Task: estimate the PBEsol result for calcite-type MgCO₃ (at 6 GPa).
Answer: frequency of the lowest Γ-point optical mode (negative values denote imaginary frequencies) 222.7 cm^-1, average lattice thermal conductivity at 300 K 20.40 W/mK, basal-plane (⊥ c) lattice thermal conductivity at T = 300 K 20.29 W/mK, lattice thermal conductivity in the c direction at 300 K 20.62 W/mK and Tr(κL)/3 at 300 K with zero isotopic mass variance 20.79 W/mK
As measured, MgCO3 (R-3c) has a thermal conductivity of 7.95 W/(m K) (polycrystal, 99% dense, 308 K, measured on a machined disk). As measured, MgCO3 (magnesite, R-3c) at ambient pressure has a thermal conductivity of 5.83 W/(m K) (polycrystal, 298 K) and a thermal conductivity of 5.84 W/(m K) (293 K).

Task: estimate the r2SCAN result for SrPtZn [Pnma].
Answer: E_f -0.8 eV per atom

Task: estimate the PBE+D3(BJ) result for a sheet of HfTiS₂Se₂ [Pm] (1 ML).
Answer: cleavage energy 0.5 J m⁻²

Task: estimate the HSE06@PBE result for K₄BeP₂ [R-3m].
Answer: theoretical minimum direct band gap 1.947 eV